| Compound | Space group | Case | measured | Functional | Remark | Result |
|---|---|---|---|---|---|---|
| Ni8Cu3 | C2/m | (100) surface, 7.5 Å film | - | MACE-MPA-0 (machine-learned potential) | - | surface energy σ 2.68 J/m2 |
| RbNdS2 (10-14) grown on BaSnO3 (110) | - | - | - | r2SCAN+rVV10 | - | work of interfacial separation 0.799 J/m2; shortest interatomic distance across the interface 2.38 Å; interface dipole Δ -0.377 eV |
| TaMoRhPt | Pmmm | - | - | DFT-r2SCAN | - | 5d-projected local density of states at the Fermi level per eV per tantalum atom 0.34; 4d-projected local density of states at the Fermi level per eV per molybdenum atom 0.76; 4d-projected local density of states at the Fermi level per eV per rhodium atom 0.29; 5d-projected local density of states at the Fermi level per eV per platinum atom 0.19 |
| Zn2GeSe4 | I-42m | - | - | DFT-r2SCAN | - | maximum thickness-shear electromechanical coupling coefficient k² 0.2 %; maximum e_31,f 0.10 C/m²; maximum harvesting FOM (e_31,f)²/(ε_0ε_r) 0.11 GPa |
| Na2CdSiS4 | I-4 | - | - | DFT-r2SCAN | - | electron DOS effective mass 0.33 mₑ; effective DOS N_c (T = 300 K) 4.7e+18 cm^-3; energy separation to the next conduction band 0.93 eV; effective mass of a hole (m*_h) 1.7 mₑ; density-of-states mass m_d* for holes 2.7 mₑ; valence-band effective DOS at 300 K 1.1e+20 cm^-3 |
| C2H7ClN4S | P21/c | - | - | r2SCAN+rVV10 shifted to the HSE06 gap | - | long-wavelength index of refraction 1.79; ε_inf 3.20; refractive index at 589 nm 1.84; long-wavelength Δn 0.161; birefringence Δn at 589 nm 0.178; Abbe number V_d 23 |
| Ru4Al3Si | R-3m | - | - | DFT-r2SCAN | - | principal EFG component V_zz at the Si site -0.61 ×10²¹ V/m²; silicon electric field gradient (EFG) asymmetry parameter 0.00 |
| mawbyite (PbFe2(AsO4)2(OH)2) | - | - | - | r2SCAN+U | - | energy cost of the most favourable interchange of two atoms of different species 2.48 eV |
| FePd3Pt4 | C2/m | - | - | DFT-r2SCAN | - | Fermi-level density of states g(E_F) in the presence of SOC 0.91 per eV per atom |
| Zn2TiO4 | Imma | (1 1 0) surface plane | - | DFT-r2SCAN | may be polar | surface energy σ 1.42 J/m2 |
| MgGaO(BO3) | Pnma | - | - | DFT-HSE06 | - | ε_inf 3.07; refractive index n 1.75; double refraction 0.040; sub-bandgap reflectance 0.075; electronic dipole polarizability 6.40 Å³ per formula unit |
| Cd3Zn2S4Se | Imm2 | - | - | DFT-HSE06 | - | calculated bandgap 0.56 eV |
| LaPt4Ga | Cmmm | - | - | DFT-r2SCAN | - | 400–700 nm absorption cross section per volume of a sphere in water in the small-particle limit 17 μm²/μm³; 700–1350 nm absorption cross section per volume of a sphere in water in the small-particle limit 4.8 μm²/μm³ |
| Cu12VAs3S16 | R3c | - | - | DFT-r2SCAN | - | size of the As NMR quadrupolar coupling C_Q 26.8 MHz; highest NQR transition frequency for As 13.4 MHz |
| V5CrGa2 | I4/mmm | - | - | DFT-r2SCAN | - | bulk elastic modulus 161 GPa |
| Mg2Ga2SeS4 | P-3m1 | - | - | r2SCAN+rVV10 | - | rms atomic displacement of magnesium per Cartesian direction at 298 K 0.106 Å; rms atomic displacement of gallium per Cartesian direction at 298 K 0.096 Å; rms atomic displacement of selenium per Cartesian direction at 298 K 0.091 Å; rms atomic displacement of sulfur per Cartesian direction at 298 K 0.097 Å |
| BaPd4In4 | I4/m | - | - | DFT-r2SCAN | - | principal EFG component V_zz at the Ba site 11.0 ×10²¹ V/m²; barium electric field gradient (EFG) asymmetry parameter 0.00; size of the Ba NMR quadrupolar coupling C_Q 62.5 MHz; highest NQR transition frequency for Ba 31.3 MHz; principal EFG component V_zz at the Pd site 8.14 ×10²¹ V/m²; palladium electric field gradient (EFG) asymmetry parameter 0.01 |
| tetragonal Na3PS4 | P-421c | - | highest zone-centre phonon 570 cm⁻¹ (powder, 100 K, Raman) | DFT-r2SCAN | without LO-TO splitting | ω_max(Γ) 560 1/cm |
| NaCl (100) grown on Li2AgSb (110) | - | - | - | r2SCAN+rVV10 | - | work of interfacial separation 0.343 J/m2; shortest interatomic distance across the interface 2.30 Å; interface dipole Δ -0.420 eV |
| LuB2C2 | P4/mbm | - | - | DFT-r2SCAN | - | ΔH_f -0.48 eV atom⁻¹ |
| SbB2O4F | P32 | - | - | DFT-r2SCAN | - | rms thermal displacement of Sb atoms parallel to c at 298 K 0.071 Å; Sb RMS displacement ⊥ c at 298 K 0.077 Å; rms thermal displacement of B atoms parallel to c at 298 K 0.070 Å; B RMS displacement ⊥ c at 298 K 0.075 Å; rms thermal displacement of O atoms parallel to c at 298 K 0.077 Å; O RMS displacement ⊥ c at 298 K 0.088 Å |
| SnP2Se6 | R3 | - | - | r2SCAN+rVV10 | - | F_vib including zero-point energy at 50 K 34 meV/atom; F_vib including zero-point energy at 100 K 28 meV/atom; F_vib including zero-point energy at 298 K -26 meV/atom; F_vib including zero-point energy at 600 K -166 meV/atom; F_vib including zero-point energy at 1000 K -411 meV/atom |
| monoclinic wolframite-type CuWO4 | P2/c | +2% biaxial strain in the (010) plane | - | DFT-HSE06 | not the ground state | lowest zone-center optical phonon frequency (negative if imaginary) 77.25 1/cm |
| Au8In2Ga | Immm | - | - | DFT-r2SCAN | - | principal EFG component V_zz at the In site -9.11 ×10²¹ V/m²; indium electric field gradient (EFG) asymmetry parameter 0.08; size of the In NMR quadrupolar coupling C_Q 170 MHz; highest NQR transition frequency for In 28.3 MHz; principal EFG component V_zz at the Ga site 8.02 ×10²¹ V/m²; gallium electric field gradient (EFG) asymmetry parameter 0.60 |